[hybrid DFT (HSE06)] scheelite-type BaWO₄ in I4₁/a, no. 88, temperature: 300: lattice contribution to the thermal conductivity at 300 K, maximum over all directions (Boltzmann transport, HSE06) = 2.21 W/(m·K), mean phonon thermal conductivity κph at 300 K for isotopically pure material (Boltzmann transport, HSE06) = 2.13 W/(m·K), 4ph share of the total scattering rate of heat-carrying phonons at 300 K (HSE06 phonon BTE) = 9.7 %, κ-weighted median phonon MFP (HSE06, BTE, 300 K) = 14.8 nm, BTE-calculated a-axis lattice thermal conductivity κL at T = 300 K at the HSE06 level = 2.21 W/(m·K), b-axis lattice thermal conductivity at 300 K (HSE06, phonon BTE) = 2.21 W/(m·K); vs experiment: thermal conductivity 2.324 W/(m K) (single crystal, in the basal plane, 323.15 K, laser flash diffusivity with measured specific heat and density)
[hybrid DFT (HSE06)] HfSiO₄ in I4₁/amd, no. 141, temperature: 300: lattice contribution to the thermal conductivity at 300 K, maximum over all directions (Boltzmann transport, HSE06) = 22.13 W/(m·K), mean phonon thermal conductivity κph at 300 K for isotopically pure material (Boltzmann transport, HSE06) = 20.10 W/(m·K), 4ph share of the total scattering rate of heat-carrying phonons at 300 K (HSE06 phonon BTE) = 3.1 %, κ-weighted median phonon MFP (HSE06, BTE, 300 K) = 82.8 nm, BTE-calculated a-axis lattice thermal conductivity κL at T = 300 K at the HSE06 level = 18.88 W/(m·K), b-axis lattice thermal conductivity at 300 K (HSE06, phonon BTE) = 18.88 W/(m·K); vs experiment: thermal conductivity 13.3 W/(m K) (polycrystal, 97.6% dense, 303 K, laser flash and hot disk)
[hybrid DFT (HSE06)] Gd₂ZrO₅ in Cmcm, no. 63, temperature: 300 (remark: without scattering by spins): lattice contribution to the thermal conductivity at 300 K, maximum over all directions (Boltzmann transport, HSE06) = 11.35 W/(m·K), mean phonon thermal conductivity κph at 300 K for isotopically pure material (Boltzmann transport, HSE06) = 9.52 W/(m·K), BTE-calculated a-axis lattice thermal conductivity κL at T = 300 K at the HSE06 level = 9.99 W/(m·K), b-axis lattice thermal conductivity at 300 K (HSE06, phonon BTE) = 7.04 W/(m·K), κL,c (300 K, BTE, HSE06) = 11.35 W/(m·K)
[HSE06+D3] Sb₂Te₃ in R3̄m, no. 166, temperature: 300: lattice contribution to the thermal conductivity at 300 K, maximum over all directions (Boltzmann transport, HSE06) = 2.39 W/(m·K), mean phonon thermal conductivity κph at 300 K for isotopically pure material (Boltzmann transport, HSE06) = 2.05 W/(m·K), 4ph share of the total scattering rate of heat-carrying phonons at 300 K (HSE06 phonon BTE) = 8.2 %, κ-weighted median phonon MFP (HSE06, BTE, 300 K) = 11.5 nm, BTE-calculated a-axis lattice thermal conductivity κL at T = 300 K at the HSE06 level = 2.39 W/(m·K), b-axis lattice thermal conductivity at 300 K (HSE06, phonon BTE) = 2.39 W/(m·K); vs experiment: thermal conductivity 4 W/(m K) (in the basal plane, bulk, approximate)